Calculated properties

## monoclinic PbTeO3 (P2_1/c)
rev-vdW-DF2 results
magnetic moment per atom: 0.0 μB/atom

## orthorhombic BaTaNbO6 (Pmc2_1)
PBEsol results
high-frequency dielectric constant: 5.19
lowest optical phonon frequency at Γ: -19 1/cm
wavenumber of the highest vibrational mode at the Brillouin zone center with TO–LO splitting: 832 1/cm

## LiBaP (P-6m2)
r2SCAN+rVV10 results
static εr: 21

## hexagonal ZrHS (P-6m2)
PBEsol with the coupling to phonons results
Sommerfeld coefficient: 11.47 mJ/(mol K²)

## K2LiCoH6 (Fm-3m)
r2SCAN results
density: 2.24 g/cm³
energy of cohesion: 2.50 eV per atom

## orthorhombic NaCdTl (Cmcm)
r2SCAN results
density: 6.99 g/cm³
energy relative to competing phases: 32 meV/atom
energy of cohesion: 1.51 eV per atom
electronic DOS g(EF): 0.37 per eV per atom

## tetragonal BaAg2SiSe4 (I-42m)
HSEsol results
magnetic moment per atom: 0.0 μB/atom

## hexagonal LaCuP (P-6m2)
r2SCAN+rVV10 results
density: 6.50 g/cm³
energy relative to competing phases: 90 meV/atom
energy of cohesion: 5.09 eV per atom
electronic DOS g(EF): 0.65 per eV per atom

## cubic HgZn (P2_13)
r2SCAN results
average volume per atom: 19 Å³ per atom

## tetragonal RbMnSb (P4/nmm), lattice parameters set to CsMnSb values
PBE+U results
largest atomic spin magnetic moment: 4.520 μ_B
observed: unstrained RbMnSb (P4/nmm): ordered moment = 4.22 μB (powder, for Mn, 9.9 K, neutron diffraction)

## Pt2BiTe (R-3m)
r2SCAN+rVV10 results
ΔEf: -0.1 eV per atom

## orthorhombic LuHSe2 (Cmc2_1)
r2SCAN with spin-orbit coupling results
CBM spin splitting (r2SCAN): 8 meV
single-axis spin fraction at the valence band edge in r²SCAN: 94 %
spin splitting at the top of the valence band with the r2SCAN meta-GGA: 0.000 meV
r2SCAN Rashba coefficient αR at the valence band maximum: 0.06 eV Å
valley splitting energy at the top of the valence band with the r2SCAN meta-GGA: 0.000 meV